{"formula": "ZnGaAl5", "sg": "P4/mmm", "xc": "DFT-r2SCAN", "bare conduction-electron plasma energy Ep [eV]": 9.75, "lowest principal unscreened plasma frequency [eV]": 8.92, "lowest plasmon frequency [eV]": 14.68, "localised surface plasmon Q factor (−ε1/ε2) for 633 nm light": 1.0, "solar absorptance at zero transmittance [%]": 14, "visible light transmittance of a 10 nm film [%]": 8}
{"formula": "Ag3InTiS4", "sg": "P-43m", "xc": "r2SCAN+rVV10", "average volume per atom [A^3/atom]": 25}
{"formula": "Sc5RhAg4", "sg": "P4/mmm", "xc": "DFT-r2SCAN", "mean Bader basin volume V_Bader of Sc [Å3]": 11.7, "mean Bader basin volume V_Bader of Rh [Å3]": 25.8, "mean Bader basin volume V_Bader of Ag [Å3]": 27.0}
{"formula": "TbCoSi", "sg": "P4/nmm", "xc": "DFT-r2SCAN", "modulus of rigidity (G) [GPa]": 57.6, "elastic modulus [GPa]": 144, "Poisson's ratio": 0.25, "calculated density [g/cm³]": 7.74, "bulk modulus [GPa]": 93.8, "universal elastic anisotropy index": 0.88}
{"formula": "Fe7Al3", "sg": "C2/m", "xc": "DFT-r2SCAN", "largest local moment [μ_B]": 2.69, "magnetization [T]": 1.62, "modulus of the electron spin polarization P(EF) [%]": 11, "FM stabilisation energy against the most favourable competing order [meV per magnetic atom]": 55}
{"formula": "TiPdGe", "sg": "Pnma", "case": "under 10 GPa pressure", "xc": "DFT-r2SCAN", "electronic DOS in a window of about ±0.4 eV centered on the Fermi energy [states/eV per atom]": 0.372}
{"formula": "ZrAs2Se", "sg": "P4mm", "xc": "r2SCAN+rVV10", "λ at the reflectance dip [nm]": 540, "minimum reflectance of the dip [%]": 42}
{"formula": "Hf3Ti", "sg": "P63/mmc", "xc": "DFT-r2SCAN", "Re εr at 633 nm wavelength": 3.3, "imaginary permittivity ε″ at 633 nm": 27}
{"formula": "NbP", "sg": "P-6m2", "xc": "DFT-r2SCAN", "ε2^inter(0.5 eV)": 14, "ε2^inter(0.75 eV)": 20, "ε2^inter(1 eV)": 20, "ε2^inter(1.25 eV)": 20, "ε2^inter(1.5 eV)": 23, "ε2^inter(2 eV)": 23}
{"formula": "CuGaSe2", "sg": "P-4m2", "xc": "DFT-HSE06", "ΔHf [eV/atom]": -0.6, "experimental value": "CuGaSe2 (I-42d): formation enthalpy = -316.6 kJ/mol"}
{"formula": "Bi2Se2S", "sg": "R3m", "xc": "r2SCAN + SOC", "remark": "The undoped crystal's own electrons and holes change the coefficient by 10 μV/K or more up to 10¹⁸ per cm³ at 300 K, up to 10¹⁹ at 600 K and up to 10²⁰ at 900 K, and the second set's often at heavier doping and lower temperature too. Those values, of which some even have their sign reversed, hang on the gap, and on giving electrons and holes the same relaxation time. r2SCAN usually makes a gap too narrow. HSE06 gives these bands a gap of 0.38 eV", "intrinsic conductivity per unit relaxation time (σ/τ) at T = 300 K [×10¹⁸ per Ω m s]": 0.012, "intrinsic conductivity per unit relaxation time (σ/τ) at T = 600 K [×10¹⁸ per Ω m s]": 0.38, "intrinsic conductivity per unit relaxation time (σ/τ) at T = 900 K [×10¹⁸ per Ω m s]": 1.6}
{"formula": "Mo8Ni", "sg": "I4/mmm", "xc": "DFT-r2SCAN", "average volume per atom [A^3/atom]": 15}
{"formula": "Li3Ag2Zn4", "sg": "P-3m1", "xc": "DFT-r2SCAN", "ΔHf [eV/atom]": -0.2}
{"formula": "CaBi4O9", "sg": "P2/c", "xc": "DFT-r2SCAN", "incompressibility [GPa]": 82}
{"formula": "GeVO2", "sg": "C2/m", "xc": "r2SCAN+U", "ρ × λ (worst axis) [×10⁻¹⁶ Ω m²]": 434}
{"formula": "La6As3P2Se", "sg": "C2/m", "xc": "r2SCAN+rVV10", "lanthanum 5d density of states at the Fermi energy per eV per lanthanum atom": 0.30, "lanthanum 4f density of states at the Fermi energy per eV per lanthanum atom": 0.036, "arsenic 4s density of states at the Fermi energy per eV per arsenic atom": 0.001, "arsenic 4p density of states at the Fermi energy per eV per arsenic atom": 0.054, "phosphorus 3p density of states at the Fermi energy per eV per phosphorus atom": 0.051, "selenium 4p density of states at the Fermi energy per eV per selenium atom": 0.033}
{"formula": "K2Mg(NH2)4", "sg": "P21/c", "xc": "DFT-HSE06", "calculated electronic band gap [eV]": 4.0}
{"formula": "Rb4AgCd3F12", "sg": "Im-3m", "xc": "DFT-r2SCAN", "main component Vzz of the EFG tensor at Cd [×10²¹ V/m²]": 6.95, "Cd quadrupolar asymmetry parameter ηQ": 0.00}
{"formula": "MgNiGe2O6", "sg": "P21/c", "xc": "r2SCAN+U", "effective electron mass along c* [mₑ]": 0.37, "electron effective mass me* along the a direction [mₑ]": 0.39, "me*[010] [mₑ]": 0.39}
{"formula": "ordered Sn0.375Si0.625", "sg": "R3m", "case": "under 8 GPa pressure", "xc": "DFT-r2SCAN", "ΔV/V0 [%]": -8.967}
{"formula": "LaMg2Ge", "sg": "P4/mmm", "xc": "DFT-r2SCAN", "stiffness coefficient c11 [GPa]": 96.8, "stiffness coefficient c12 [GPa]": 53.7, "stiffness coefficient c13 [GPa]": 21.5, "stiffness coefficient c33 [GPa]": 71.9, "stiffness coefficient c44 [GPa]": 36.2, "stiffness coefficient c66 [GPa]": 55.1}
{"formula": "Ba20Ru11IrO48", "sg": "Pm", "xc": "DFT-r2SCAN", "number of electrons in occupied 2p states per O atom": 5.0, "centre of gravity of the occupied O 2p states with respect to the top of the valence band [eV]": -3.62}
{"formula": "SnGa4Te7", "sg": "Pc", "xc": "DFT-HSE06", "calculated electronic band gap [eV]": 1.8}
{"formula": "zircon-type LuVO4", "xc": "LAK", "calculated direct band gap [eV]": 3.39, "experimental value": "band gap = 3.76 eV (optical absorption)"}